DFT results

With r²SCAN, we obtain for triclinic CoMn2Y in No. 2 a V/N of 17.6 Å³ per atom.
Calculations on orthorhombic BaB2S3O13 in No. 62 with r²SCAN yield a highest polar longitudinal optical phonon frequency of 1380 cm-1.
With r²SCAN+D3(BJ), we obtain for 1T-HfS2 (remark: without LO-TO splitting) a highest optical phonon frequency at Γ of 336 cm-1. In experiments on HfS2 (P-3m1), the highest zone-centre phonon is 337.4 cm⁻¹ (1T, single crystal, 300 K, Raman scattering).
With r²SCAN with HSE06 band edges, we obtain for iron at the hafnium position (Fe_Hf) in triclinic Hf2ON2 in No. 1 (site 1a at 0.53 0.76 0.72) (remark: further charges may be stable) a (+/0) CTL below the CBM of 2.83 eV, a (0/-) CTL above the VBM of 0.92 eV, a (0/-) CTL below the CBM of 2.25 eV, a (-/2-) CTL above the VBM of 2.09 eV and a (-/2-) CTL below the CBM of 1.08 eV.
Calculations on rhombohedral Bi6PbS10 in No. 166 with r²SCAN shifted to the HSE06 gap with spin–orbit coupling yield a calculated optical absorption onset relative to E_g of 0.16 eV, a direct absorption edge (α = 10 μm⁻¹) of 1.66 eV, an absorption coefficient at 589 nm from direct transitions of 27 per μm and an ideal solar cell efficiency for a 0.5 μm thick absorber with direct absorption only of 18.1 %.
With PBEsol+DMFT, we obtain for trigonal VHfWO6 in No. 149 (remark: not the ground state) a maximum long-time d-shell magnetic moment in the paramagnetic phase of 2.772 Bohr magnetons and a largest unscreened (instantaneous) d-shell local moment of 2.920 Bohr magnetons.
With r²SCAN+rVV10, we obtain for Zn2ZrTiO6 in R3 a hole effective mass (harmonic mean over directions) of 2.651 m₀.
Calculations on C16 NiZr2 in No. 140 with PBE0 (remark: from a calculation that gave no moduli) yield an elastic stiffness constant C11 of 156 GPa, an elastic stiffness constant C12 of 167 GPa, an elastic stiffness constant C13 of 77.6 GPa, an elastic stiffness constant C33 of 163 GPa, an elastic stiffness constant C44 of 18.5 GPa and an elastic stiffness constant C66 of 4.8 GPa. In the lab, it shows a C11 of 154.77 GPa (single crystal, 293 K), a C12 of 134 GPa (CuAl2 (C16) type), a C13 of 85.7 GPa (single crystal, 293 K), a C33 of 144.8 GPa (single crystal, 293 K), a C44 of 23.99 GPa (single crystal, 293 K) and a C66 of 9.66 GPa (single crystal, 293 K).
Calculations on orthorhombic ZrRh2Ge in No. 63 with r²SCAN yield a zz component of the Rh electric-field-gradient tensor in its principal axis system of 7.56 ×10²¹ V/m², an asymmetry parameter of the electric field gradient at Rh of 0.26, a zz component of the Zr electric-field-gradient tensor in its principal axis system of 4.37 ×10²¹ V/m², an asymmetry parameter of the electric field gradient at Zr of 0.32, a magnitude of the Zr quadrupole coupling constant of 18.6 MHz and a highest ν_NQR(Zr) of 5.48 MHz.
Calculations on orthorhombic WNb2ZrSe8 in No. 25 (on the lattice of VNb2WSe8) with HSE06+D3(BJ) (remark: doubtful: the cells may be in different spin or electronic states, so their differences needn't come from the stated change) yield an electronic DOS in a window of about ±0.4 eV centered on the Fermi energy of 0.393 states/eV per atom.
Calculations on indium at the cadmium position (In_Cd) in tetragonal ZnCdS2 in No. 115 (in the growth that favours it most) with r²SCAN with HSE06 band edges yield a formation energy (E_F = E_g/2) of -0.38 eV.
With r²SCAN, we obtain for orthorhombic MgAg2TeSe4 in No. 74 a V/N of 22.4 Å³ per atom.
With r²SCAN, we obtain for hexagonal Ru3CeB2 in No. 191 a rigidity modulus of 111 GPa, a Young's modulus of elasticity of 289 GPa, a Poisson's ratio (μ) of 0.30, a calculated density of 9.79 g/cm3, a K of 240 GPa and an A^U of 0.08.
With r²SCAN, we obtain for Re substituting for Mn in MnCu2In in Fm-3m (1 in 8) an electronic DOS in a window of about ±0.4 eV centered on the Fermi energy of 0.308 states/eV per atom, a spin polarisation of the electronic states near the Fermi level of -22.13 % and a max. atomic spin moment m_s of 4.113 Bohr magnetons.
With PBEsol, we obtain for orthorhombic V2Na5KO2S6 in No. 33 a rigidity modulus of 10 GPa and a Young's modulus of elasticity of 28 GPa.
Calculations on the (012) orthorhombic Mo2Hf2KRbCs2N8 surface in No. 29 with r²SCAN (remark: may be polar) yield a surface energy σ of 1.08 J/m2.
With r²SCAN, we obtain for the (001) tetragonal Mn2CoO4 surface in No. 141 a surface energy σ of 1.00 J/m2.
Calculations on a cubic YB6 (110)/cubic KMgF3 (110) junction, lattice match 2 with r²SCAN+rVV10 (remark: this method failed a lab check: work of separation) yield a work of separation of 1.29 J/m2.
With r²SCAN, we obtain for cubic Mg23La6As in No. 225 a rigidity modulus of 22.7 GPa, a Young's modulus of elasticity of 57.3 GPa, a Poisson's ratio (μ) of 0.26, a calculated density of 3.10 g/cm3, a K of 40.6 GPa and an A^U of 0.91.
Calculations on tetragonal SnO2 (110) with a cubic TaIr3 (110) overlayer with r²SCAN+rVV10 with HSE06 band edges (remark: this method failed a lab check: a barrier's change between two metals on one substrate) yield an n-type Schottky barrier of -0.156 eV and a p-type Schottky barrier of 3.01 eV.
Calculations on hexagonal Sn3Pd2RhSc3 in No. 189 with r²SCAN (remark: metallic, and in good metals electrons carry most of the heat) yield a K/μ of 2.14, a longitudinal elastic wave velocity (v_l) of 4.99 km s⁻¹, a sound velocity v_T (shear mode) of 2.68 km s⁻¹, an average speed of sound of 2.99 km s⁻¹, a Debye temperature of 333 K and a κ_L,min of 0.81 W m⁻¹ K⁻¹.
Calculations on tetragonal GaIrNiLa2 in No. 129 with r²SCAN yield a CIELAB lightness L* of 77, an a* (CIELAB colour) of 2, a b* coordinate in CIELAB colour space of 3 and a C* value in CIELAB color space of 3.
Calculations on Rb2LiCoH6 in P-3m1 with r²SCAN yield a zz component of the H electric-field-gradient tensor in its principal axis system of 0.95 ×10²¹ V/m², an asymmetry parameter of the electric field gradient at H of 0.19, a magnitude of the H quadrupole coupling constant of 0.066 MHz and a highest ν_NQR(H) of 0.053 MHz.
With r²SCAN+D4, we obtain for ScSbS3 in P21/m a sliding energy barrier of 1.13 meV/Å² and an interlayer sliding barrier (at the harder gap if there are two) of 1.13 meV/Å².
Calculations on Ru(0001) on BaWO4(101) (scheelite structure) with r²SCAN+rVV10 with HSE06 band edges yield an n-type Schottky barrier of 1.95 eV.
With r²SCAN+rVV10, we obtain for orthorhombic PaO2Cl in No. 63 a conduction-band mass along the layers of 10 m₀, an electron density-of-states effective mass of 19 m₀, an effective DOS N_c (T = 300 K) of 2e+21 cm⁻³, an energy difference between the first and second conduction bands of 0.00 eV, an effective hole mass of 1.0 m₀ and an effective hole mass in the layer plane of 0.88 m₀.
With r²SCAN+rVV10, we obtain for monoclinic Rh2PdTe6 in No. 12 a CIELAB lightness L* of 80, an a* (CIELAB colour) of -1, a b* coordinate in CIELAB colour space of 0.00 and a C* value in CIELAB color space of 1.
Calculations on triclinic PdCd7Ag16Ge8S32 in No. 1 with r²SCANh yield a V/N of 22.8 Å³ per atom.
With PBEsol, we obtain for tetragonal FeIrLaB2 in No. 119 a V/N of 14.4 Å³ per atom.
Calculations on orthorhombic Cu10MgCa in No. 47 with r²SCAN (remark: metallic, and in good metals electrons carry most of the heat) yield a K/μ of 2.33, a longitudinal elastic wave velocity (v_l) of 5.05 km s⁻¹, a sound velocity v_T (shear mode) of 2.64 km s⁻¹, an average speed of sound of 2.95 km s⁻¹, a Debye temperature of 363 K and a κ_L,min of 0.98 W m⁻¹ K⁻¹.
Calculations on monoclinic Na6AsPS8 in No. 6 with AM05 yield an excess enthalpy over a mechanical mixture of Pmn21 Na3AsS4 and Pmn21 Na3PS4 of 0.318 meV atom⁻¹.
Calculations on a neutral copper vacancy defect (Vac_Cu) in tetragonal MgCu2GeSe4 in No. 121 (Cu-rich) with r²SCAN yield a formation energy of 0.32 eV.